At the r2SCAN+rVV10 level, CuC10N2H8Cl4 [P-1] shows a stiffness coefficient c45 of -0.8 GPa, a stiffness coefficient c46 of -2.8 GPa and a stiffness coefficient c56 of 0.1 GPa.
At the r2SCAN meta-GGA level, tetragonal YbCoGa5 [P4/mmm] (remark: metallic, and in good metals electrons carry most of the heat) shows a Pugh's ductility index (B/G) of 1.45, a v_l of 4.62 km s⁻¹, a transverse sound velocity of 2.77 km s⁻¹, a Debye velocity of 3.07 km s⁻¹, a Debye temperature of 358 K and a minimum lattice contribution to the thermal conductivity of 0.87 W/mK.
At the r2SCAN meta-GGA level, orthorhombic VMn2Si6 [C222] shows a formation energy per atom of -0.26 eV per atom.
According to HSE06 hybrid DFT, an Al–Bi defect pair (AlGe–BiGe) in diamond-cubic Ge [Fd-3m] has a binding energy of the complex for E_F at the VBM (positive means attraction) of 0.41 eV, a binding energy of the complex for E_F at midgap (positive means attraction) of 0.41 eV, a binding energy of the complex for E_F at the CBM (positive means attraction) of 0.41 eV and a binding energy of the complex for neutral pair from neutral constituents (positive means attraction) of 1.15 eV.
At the r2SCAN+rVV10 level, trigonal SrAg2(CO3)2 [P-3] shows an electron effective mass m* of 0.66 m_e.
At the MS0 level, Ti2MoAlN2 [Imm2] shows an atomic volume of 12.0 A^3/atom.
According to r2SCAN meta-GGA, orthorhombic Sc4InS2 [Cmcm] has a computed energy band gap of 0.00 eV.
At the r2SCAN meta-GGA level, tetragonal Sc2PdAl8 [P4/mmm] shows a bulk modulus B of 100 GPa.
At the r2SCAN+rVV10 shifted to the HSE06 gap level, triclinic C14H10ClNO3S [P-1] shows a refractive index in the long-wavelength limit of 1.81, an electronic part of the relative permittivity (ε_el) of 3.27, a refractive index at 589 nm of 1.86, a long-wavelength Δn of 0.224, a birefringence at 589 nm of 0.251 and an Abbe's number of 22.
According to r2SCAN+rVV10, Na3Cd2NpSe6 [C2/m] has an E_coh of 3.40 eV per atom, a ρ of 5.76 g/cm^3 and a SOC-corrected formation energy of -1.140 eV per atom.
At the HSE06 hybrid DFT level, tetragonal Sc2AsP [P4/mmm] shows a computed energy band gap of 0.00 eV.
At the r2SCAN+SOC level, electron carriers in tetragonal CsAgCl3 [I4/mmm] (remark: The undoped crystal's own electrons and holes change the coefficient by 10 μV/K or more up to 10²¹ per cm³ at 300 K, up to 10²¹ at 600 K and up to 10²¹ at 900 K, and the second set's often at heavier doping and lower temperature too. Those values hang on the overlap, and on giving electrons and holes the same relaxation time. r2SCAN can close a real gap. HSE06 gives these bands no gap) shows a highest power factor normalised by the relaxation time at 300 K of 1.7 ×10¹⁰ W/(m K² s), a highest power factor normalised by the relaxation time at 600 K of 3.0 ×10¹⁰ W/(m K² s) and a highest power factor normalised by the relaxation time at 900 K of 2.8 ×10¹⁰ W/(m K² s).
At the r2SCAN+U level, triclinic Ac2MnIrO8 [P-1] shows a m_e* (DOS) of 3.9 m_e, an effective density of states in the conduction band at 300 K of 1.9e+20 cm⁻³, an energy of the next same-spin conduction band above the lowest conduction band of 0.23 eV, a hole effective mass m_h* of 2.2 m_e, a valence band DOS mass of 6.1 m_e and an effective DOS N_v (T = 300 K) of 3.8e+20 cm⁻³.
According to r2SCAN meta-GGA, monoclinic Zr7As4 [C2/m] has a stiffness coefficient c11 of 198 GPa, a stiffness coefficient c12 of 95.1 GPa, a stiffness coefficient c13 of 117 GPa, a stiffness coefficient c22 of 197 GPa, a stiffness coefficient c23 of 104 GPa and a stiffness coefficient c33 of 172 GPa.
According to r2SCAN meta-GGA, tetragonal VCr2 [I4/mmm] has a ρ of 6.73 g/cm^3, an energy above the convex hull of competing phases of 32 meV atom⁻¹, an E_coh of 3.83 eV per atom and a DOS at the Fermi level of 0.65 per eV per atom.
At the r2SCAN+rVV10 level, cubic ZnSc2S4 [Fd-3m] shows a formation energy per atom of -1.86 eV per atom.
At the r2SCAN+U level, rhombohedral La2CoMnO6 [R-3] shows a La phonon band center of 125 cm^-1, a Co phonon band center of 239 cm^-1, a Mn phonon band center of 348 cm^-1 and an O phonon band center of 388 cm^-1.
At the r2SCAN+rVV10 shifted to the HSE06 gap level, orthorhombic KLi2Bi [Pmmn] shows a computed energy difference ΔE (absorption onset minus band gap) of 0.53 eV, a photon energy hν at the 10 per micron onset of direct absorption of 2.32 eV, a direct contribution to the absorption coefficient at 589 nm of 7.0 per μm and a theoretical maximum power conversion efficiency of a 0.5 μm thick solar cell from direct absorption of 20.8 %.
According to HSE06 hybrid DFT, a Ta vacancy (VTa) in monoclinic Tl3Cu3Ta2S8 [C2] has a transition level ε(-/3-) measured from the VBM of 1.66 eV and a transition level ε(-/3-) measured down from the CBM of 0.96 eV.
When unstrained TiC (Fm-3m) is measured, the volume is 10.13 Å³/atom (diffraction). According to MEAM (force field), rock-salt TiC [Fm-3m] (uniaxial strain ∥ [001]: -0.75%) has an atomic volume of 10.7 A^3/atom.
According to r2SCAN+rVV10, orthorhombic La3RuTe [Pnma] has a bulk modulus B of 42 GPa.
At the r2SCAN+rVV10 level, Zr3AlN(001) with a MnAs(10-11) overlayer shows a work of separation of 2.72 J m⁻², a minimum interfacial distance of 2.50 Å and a contact potential difference V_CPD of 1.35 eV.
According to HSE06 hybrid DFT, chalcopyrite ZnSnN2 (7.5 GPa) has a minimum optical phonon frequency ω_min at the Γ point (imaginary modes negative) of 145.8 cm^-1.
According to r2SCAN meta-GGA, cubic Al8SbAs7 [F-43m] has a r2SCAN-BTE phonon thermal conductivity at 300 K, maximised over all directions of 57.05 W/mK and a lattice thermal conductivity enhancement on isotopic purification at 300 K (r2SCAN) of 1.13 %.
According to r2SCAN meta-GGA, orthorhombic ScPdAl2 [Cmcm] has a scandium 3d occupation number per atom of 1.8, a DOS-weighted average of E − E_F over occupied Sc 3d states of -1.85 eV, a palladium 4d occupation number per atom of 9.3, a DOS-weighted average of E − E_F over occupied Pd 4d states of -4.12 eV, an aluminum 3p occupation number per atom of 2.4 and a DOS-weighted average of E − E_F over occupied Al 3p states of -2.99 eV.
At the r2SCAN+rVV10 level, Sb2Te3(0001) with a cubic CdS(111)A overlayer shows a work of separation of 0.37 J m⁻², a minimum interfacial distance of 3.14 Å and a dipole potential step across the interface of 0.50 eV.
According to r2SCAN meta-GGA, orthorhombic FeIrZn [Imm2] has an ω_p of 5.27 eV, a r.m.s. Fermi speed of 4.86 ×10⁵ m/s, a λ × ρ_0 of 10.6 ×10⁻¹⁶ Ω m², a min. plasma freq. of 5.07 eV, an ω_p,max of 5.37 eV and a product of bulk resistivity and mean free path (ρ_0λ) along the optimal axis of 9.57 ×10⁻¹⁶ Ω m².
According to r2SCAN+rVV10, monoclinic C18H6Ag2N14 [P21/c] has a distance to the convex hull of 420 meV atom⁻¹, an E_coh of 5.33 eV per atom and a ρ of 2.23 g/cm^3.
According to r2SCAN with HSE06's shift, melt-quenched amorphous In33Si5.8O61.2 (remark: a learned potential made the glass) has a refractive index at 633 nm of 2.015.
At the r2SCAN+rVV10 level, Cs3RbPb2Sn2 [C2] shows an energy above the convex hull of competing phases of 23 meV atom⁻¹.
According to PET-OMAD-S (machine-learned potential), hexagonal YNbN2 [P63/mmc] (ε_biax = +1.5% in the (0001) plane) (remark: without LO-TO splitting) has a maximum zone-center phonon frequency (no LO-TO splitting) of 620 cm^-1.
According to r2SCAN+rVV10 shifted to the HSE06 gap, monoclinic NaPb2PuCl8 [P2/m] has a RI at 589 nm (24° from the c axis) of 1.79, an index of refraction at 589 nm along a principal axis tilted 24° from a of 1.80 and a n_b(589 nm) of 1.83.